First-principles data

DFT (r2SCAN) gives Ti5ZnIn2 (space group I4/mmm) (remark: metallic, and in good metals electrons carry most of the heat) a ratio of bulk modulus to shear modulus of 1.84, a longitudinal sound velocity v_L of 5.28 km s⁻¹, a transverse elastic wave velocity v_t of 2.97 km s⁻¹, a mean acoustic wave velocity of 3.30 km s⁻¹, a T_D of 376 K and a minimum lattice thermal conductivity of 0.91 W m⁻¹ K⁻¹. DFT (r2SCAN) gives Mn2TiS4 (space group Imma) (at 300 K) (remark: metallic, and in good metals electrons carry most of the heat; the lattice part leaves out scattering by electrons, so may be too high) a κ_lat of 2.9 W m⁻¹ K⁻¹, a κ_L (isotopically pure) of 2.9 W m⁻¹ K⁻¹, a phonon thermal conductivity κ_ph in grains of size 100 nm of 1.9 W m⁻¹ K⁻¹, a lattice thermal diffusivity of 1.5 mm²/s, a C_V/V of 1.95 MJ/(m³ K) and a heat-capacity-weighted anharmonic phonon linewidth as a percentage of frequency of 4.6. DFT (r2SCAN) gives orthorhombic Ga5RhLa2 (space group Cmcm) a ρλ along the worst axis of 49.1 ×10⁻¹⁶ Ω m². DFT (r2SCAN) predicts that a (001) slab of triclinic Sn15MoGe16Si31N (space group P1) has a γ_surf of 0.94 J/m^2. DFT (r2SCAN) gives orthorhombic Rh4NiFe (space group Pmmm) a Fe 3d contribution to N(E_F) in states per eV per Fe atom of 0.66, a Ni 3d contribution to N(E_F) in states per eV per Ni atom of 0.99 and a Rh 4d contribution to N(E_F) in states per eV per Rh atom of 1.23. v2-sregTM predicts that Ba5Se4Te (space group I4/m) has a calculated lowest direct band-gap energy E_dir of 2.080 eV. DFT (r2SCAN) predicts that tetragonal PdIr5La8 (space group I-4) (remark: metallic, and in good metals electrons carry most of the heat) has a ratio of bulk modulus to shear modulus of 3.65, a longitudinal sound velocity v_L of 3.07 km s⁻¹, a transverse elastic wave velocity v_t of 1.38 km s⁻¹, a mean acoustic wave velocity of 1.55 km s⁻¹, a T_D of 155 K and a minimum lattice thermal conductivity of 0.37 W m⁻¹ K⁻¹. DFT (r2SCAN) predicts that monoclinic Ga2AgS3Br (space group Cm) has a bulk modulus K of 38 GPa. DFT (PBEsol) predicts that monoclinic AlAg3La (space group Cm) has a bulk modulus K of 75 GPa. DFT (r2SCAN) gives monoclinic CsNa2Cl3·2H2O (space group C2/c) an isochoric specific heat capacity (298 K) of 0.675 J/g·K. In the lab, unstrained Al2Ti (Cmmm) shows a volume of 16.09 Å³/atom (diffraction). DFT (PBEsol) gives HfGa2-type Al2Ti (biaxial ε_∥ = +0.75%, (001) plane) a V/N of 15.7 Å³ per atom. r²SCAN with HSE06 band edges gives S vacancy in CaCuSF (space group P4/nmm) (in the growth that favours it most) (remark: further charges may be stable) a formation energy at the VBM for charge state 0 of 2.28 eV, a formation energy at the VBM for charge state -1 of 4.99 eV and a formation energy at the VBM for charge state -2 of 7.74 eV. SevenNet-0 (machine-learned potential) predicts that PbCd2SeTe2 (space group P3m1) has a Hill shear modulus of 7.28 GPa, a VRH Young's modulus of 20.29 GPa, an elastic stiffness coefficient c11 of 42.83 GPa, an elastic stiffness coefficient c12 of 24.78 GPa, an elastic stiffness coefficient c13 of 24.99 GPa and an elastic stiffness coefficient c33 of 51.12 GPa. Experiment gives MgGeO3 (phase not stated) a formation enthalpy of -1208.3 kJ/mol (298 K). DFT (PBEsol) gives rhombohedral magnesium metagermanate (space group R3) (R3 ordered phase, 88% dissimilar pairs) a formation energy from the elements of -2.17 eV/atom. r²SCAN+rVV10 predicts that monoclinic Cr2VTi3N6 (space group C2/m) has a V/N of 9.2 Å³ per atom. r²SCAN with HSE06 band edges predicts that a Ta(In) center in rhombohedral indium gallium zinc oxide (space group R3m) (at the defect's most favorable μ limit) (remark: further charges may be stable) has a formation energy at the VBM for charge state +2 of -4.41 eV, a formation energy at the VBM for charge state +1 of -1.51 eV and a formation energy at the VBM for charge state 0 of 1.47 eV.